compound & symmetry & measured & theory & result \\
\hline
CuSnB$_2$O$_6$ & P-1 & - & r2SCAN+U & T$_N$ 4.3 K; magnetic transition temperature (MFA) 6.0 K; Weiss temperature θ$_W$ -0.28 K; magnon band width 4.6 meV; speed of the fastest magnons 1.6 km s⁻¹; slowest spin-wave velocity v$_{sw}$ 0.46 km s⁻¹ \\
InScY$_2$ & P2$_1$/m & - & DFT (r2SCAN) & T$_N$ 117 K; magnetic transition temperature (MFA) 152 K; Weiss temperature θ$_W$ 30 K; magnon band width 271 meV; speed of the fastest magnons 56 km s⁻¹; slowest spin-wave velocity v$_{sw}$ 33 km s⁻¹ \\
Mn$_2$K$_3$F$_7$ & I4/mmm & Néel temperature = 58.3 K & r2SCAN+U & T$_N$ 56 K; magnetic transition temperature (MFA) 106 K; Weiss temperature θ$_W$ -113 K; magnon band width 11 meV; speed of the fastest magnons 4.5 km s⁻¹ \\
Cs$_2$TaI$_4$Br$_2$ & #12 & - & r2SCAN+rVV10 & T$_N$ 15 K; magnetic transition temperature (MFA) 27 K; Weiss temperature θ$_W$ -26 K; magnon band width 14 meV \\
CaCoF4 & I41/a & - & r2SCAN+U & T$_N$ 5.0 K; magnetic transition temperature (MFA) 7.4 K; Weiss temperature θ$_W$ -8.0 K; magnon band width 1.3 meV; speed of the fastest magnons 0.55 km s⁻¹; slowest spin-wave velocity v$_{sw}$ 0.42 km s⁻¹ \\
WCrCa$_2$O$_6$ & P-1 & - & r2SCAN+U & T$_N$ 97 K; magnetic transition temperature (MFA) 139 K; Weiss temperature θ$_W$ -98 K; magnon band width 56 meV; speed of the fastest magnons 11 km s⁻¹; slowest spin-wave velocity v$_{sw}$ 6.8 km s⁻¹ \\